Simulation summary

Task: estimate the LDA result for Al2CS [P-4m2].
Answer: theoretical minimum direct band gap 1.347 eV

Q: What does r2SCAN give for monoclinic Co₄SbAs₃ [Pm, No. 6]?
A: The plasma energy is 4.06 eV, the r.m.s. Fermi speed is 4.34 ×10⁵ m/s, the ρλ is 13.4 ×10⁻¹⁶ Ω m², the ħω_p,min is 3.03 eV, the plasma frequency along the direction where it is highest is 5.25 eV and the product of bulk resistivity and mean free path (ρ0λ) along the optimal axis is 7.93 ×10⁻¹⁶ Ω m².

Q: What does r²SCAN+rVV10 with HSE06 band edges give for monolayer InOBr stacked on monolayer ZrNBr (remark: this method failed a lab check: barrier for holes)?
A: The valence band offset of the bottom layer with respect to the top layer is 0.977 eV.

Task: estimate the r2SCAN result for rhombohedral Sc₄Rh₂Au [R3̄m, No. 166].
Answer: Bader volume averaged over Sc sites 11.8 Å^3, Bader volume averaged over Rh sites 31.1 Å^3 and Bader volume averaged over Au sites 25.5 Å^3

Q: What does r2SCAN give for rhombohedral Cu₃Pd₁₃S₇ [R3m, No. 160]?
A: The average volume per atom is 15.4 Å³ per atom.

Q: What does PBEsol give for tetragonal HfZn₃ [P4/mmm, No. 123] (remark: doubtful)?
A: The mean Fermi velocity ⟨vF⟩ is 6.612 10⁵ m/s.

Task: estimate the r2SCAN result for LiScSi₂O₆ clinopyroxene [P2₁/c, No. 14].
Answer: conduction-band density-of-states effective mass 9.9 m_0, effective density of states in the conduction band at 300 K 7.8e+20 cm^-3, energy separation to the next conduction band 0.00 eV, effective mass of holes 6.0 m_0, effective hole mass for density of states calculations 6.5 m_0 and effective DOS Nv (T = 300 K) 4.1e+20 cm^-3

Task: estimate the r²SCAN + SOC result for orthorhombic TiPdGe [Pnma, No. 62] (remark: The undoped crystal's own electrons and holes change the coefficient by 10 μV/K or more up to 10²⁰ per cm³ at 300 K, up to 10²¹ at 600 K and up to 10²¹ at 900 K, and the second set's often at heavier doping and lower temperature too. Those values hang on the overlap, and on giving electrons and holes the same relaxation time. HSE06 gives these bands no gap).
Answer: a-axis electrical conductivity per relaxation time σ/τ of the undoped material at 300 K 10 ×10¹⁸ per Ω m s, a-axis electrical conductivity per relaxation time σ/τ of the undoped material at 600 K 17 ×10¹⁸ per Ω m s, a-axis electrical conductivity per relaxation time σ/τ of the undoped material at 900 K 24 ×10¹⁸ per Ω m s, intrinsic b-axis conductivity normalised by the relaxation time τ at 300 K 16 ×10¹⁸ per Ω m s, intrinsic b-axis conductivity normalised by the relaxation time τ at 600 K 25 ×10¹⁸ per Ω m s and intrinsic b-axis conductivity normalised by the relaxation time τ at 900 K 35 ×10¹⁸ per Ω m s

Q: What does r2SCAN give for tetragonal Y₂RhZn [P4/mmm, No. 123]?
A: The heat of formation is -0.63 eV per atom.

Q: What does r2SCAN give for orthorhombic Y₆Pd₂In [Immm, No. 71]?
A: The ε″ (interband, 0.5 eV) is 59, the ε″ (interband, 0.75 eV) is 46, the ε″ (interband, 1 eV) is 38, the ε″ (interband, 1.25 eV) is 32, the ε″ (interband, 1.5 eV) is 25 and the ε″ (interband, 2 eV) is 16.

Q: What does PBEsol give for orthorhombic ruthenium diboride?
A: The min. optical phonon freq. at Γ (imag. as negative) is 137.2 1/cm.

Q: What does r²SCAN + SOC give for hexagonal Y₂Co₁₂P₇ [P6̄, No. 174]?
A: The spin contribution to the magnetization is 0.43 T.
As measured, it has a saturation moment per atom of 0.1762 μB (powder, 1.4 K, pulsed-field magnetisation up to 56 T).

Task: estimate the r2SCAN result for cubic CsPd₂F₆ [Fd3̄m, No. 227].
Answer: T_Curie 137 K, mean-field ordering temperature 237 K, Weiss temperature 237 K and bandwidth of the spin-wave dispersion 124 meV

Task: estimate the r²SCAN+rVV10 result for triclinic C₁₀H₇Br₃N₂O [P1̄, No. 2].
Answer: mh* at 16° from [11̄0] 5.5 m_0, mh* at 19° from [110] 8.7 m_0 and hole effective mass at 4° from the c* axis 35 m_0

Q: What does rev-vdW-DF2 give for trigonal Rb₃Sb₂Br₉ [P3̄m1, No. 164]?
A: The theoretical smallest direct gap is 1.78 eV.
Experiment gives Rb3Sb2Br9 (P-3m1) an optical gap of 2.48 eV (at an unstated temperature).

Task: estimate the r2SCAN result for shandite-type Pd₃Tl₂S₂.
Answer: Bader volume averaged over Pd sites 17.2 Å^3, Bader volume averaged over Tl sites 23.1 Å^3 and Bader volume averaged over S sites 21.8 Å^3

Q: What does SevenNet-0 (machine-learned potential) give for cubic CaMgPt₄ [F4̄3m, No. 216]?
A: The B0 is 153 GPa.

Task: estimate the r²SCAN+rVV10 result for F-43m SiGe(110) on P31c Si3N4(10-10).
Answer: interfacial work of separation 2.53 J m⁻², closest atomic contact across the interface 1.73 Å and interfacial dipole shift 0.717 eV

Task: estimate the r²SCAN+rVV10 result for orthorhombic Ca₆SbAs₃ [Cmc2₁, No. 36] (remark: has imaginary modes; without LO-TO splitting).
Answer: highest optical phonon frequency at Γ 257 1/cm

Q: What does perturbation theory (r²SCAN) give for ZrI2 [Pmn21] (temperature: 900, bands: hse06, carriers: holes, doping: 19)?
A: The high-frequency dielectric constant used as input to AMSET is 12.5.

Task: estimate the r²SCAN+rVV10 result for MnNi6As [Fm-3m].
Answer: theoretical density 9.02 g/cm^3, energy relative to the most stable decomposition products 50 meV per atom, cohesive energy 4.65 eV per atom and N(EF) 0.55 per eV per atom

Q: What does r²SCAN+D4, from the Fermi surface give for tetragonal ScHf [P4/nmm, No. 129]?
A: The ⟨ħω_p⟩ is 2.86 eV.

Q: What does r²SCAN and r²SCAN+rVV10 give for monoclinic Al₃AsTe₃ [Cm, No. 8]?
A: The maximum Pockels coefficient r_max is 4.46 pm/V, the max. electro-optic FOM (n³r) is 95.1 pm/V and the maximum n³r/ε with ε along the applied field is 9.33 pm/V.

Task: estimate the HSE06 result for tetragonal Cd₄ZnSeTe₄ [I4̄m2, No. 119].
Answer: heat of formation -0.63 eV per atom